alpha-manganese(III) oxide (space group Pbca) was studied in HSE06+D3, where its lattice constant a equals 9.358 angstrom, its lattice parameter b equals 9.412 angstrom and its c lattice constant equals 9.318 angstrom. In experiments on Mn2O3 (Pbca), a = 9.408, b = 9.449, c = 9.374 Å (2 K, neutron powder diffraction, on the paper's own axes).
MoCrPt₆ (space group P4/mmm) was studied in SevenNet-l3i5 (machine-learned potential), where its E_form equals -0.2 eV per atom.
Within r2SCAN+rVV10, the orthorhombic ScGe₂(010)/cubic NaCl(100) interface is found to have a minimum atom–atom distance between film and substrate of 2.70 angstrom and an interface dipole potential step ΔV of 1.47 eV.
A neutral Zn vacancy in La3Pt2Zn2Ge4 (space group Immm) (Zn-rich) was studied in r2SCAN meta-GGA, where its formation energy before relaxation equals 1.09 eV and its change in net magnetic moment equals 0.0 Bohr magnetons.
Within MACE-MPA-0 (machine-learned potential), Ni₄SiGe₃ (space group Pm) (-1.5% equibiaxial strain in (010)) is found to have an E_strained − E_unstrained of 2.221 meV/atom and an average in-plane stress (tensile positive) of -1.792 GPa.
Within r2SCAN meta-GGA, PbCrOsO6 (space group P312) is found to have a principal EFG component V_zz at the O site of 4.49 ×10²¹ V/m², an O quadrupolar asymmetry parameter η_Q of 0.82, a size of the O NMR quadrupolar coupling C_Q of 2.78 MHz and a position of the highest-frequency peak in the oxygen NQR spectrum of 0.758 MHz.
Na₃Ho₂ErS₆ (space group C2/m) was studied in r2SCAN shifted to the HSE06 gap, where its RI (long-wavelength limit) equals 2.21, its ε_∞ equals 4.88, its refractive index at 589 nm equals 2.31, its zero-frequency electronic birefringence Δn(0) equals 0.112, its optical birefringence at 589 nm equals 0.139 and its Abbe coefficient equals 16.
CuAu₈Ge₂ (space group C2/m) was studied in r2SCAN meta-GGA, where its computed band gap including spin-orbit coupling equals 0.00 eV.